First-principles data

cubic Sc3AlN [No. 221] / phonons alone in r2SCAN, at 300 K / electronic mean free path ℓ at room temperature from r²SCAN, with any spin–orbit coupling correction included 8.8 nm / electron-phonon resistivity ρe-ph at room temperature 22.53 μΩ-cm [expt.: Sc3AlN (Pm-3m): resistivity 41.2 μΩ cm (single crystal, film, 295 K)]
Sc2GeAs [Cmcm] / phonons alone in r2SCAN, at 300 K / electronic mean free path ℓ at room temperature from r²SCAN, with any spin–orbit coupling correction included 9.7 nm / electron-phonon resistivity ρe-ph at room temperature 34.74 μΩ-cm